DFT results

- CuO (cupric oxide) (space group P4_2/mmc, #131): GGA-PBEsol volume 10.7 Å³ per atom; vs expt.: CuO (C2/c): volume 10.11 Å³/atom (diffraction)
- Sr4RhTaO8 (space group Cmmm), holes: r2SCAN+SOC Seebeck coefficient at 300 K (doping 1e+18 per cm³) 665 μV/K, Seebeck coefficient at 300 K (doping 1e+19 per cm³) 466 μV/K, Seebeck coefficient at 300 K (doping 1e+20 per cm³) 270 μV/K, Seebeck coefficient at 300 K (doping 1e+21 per cm³) 97 μV/K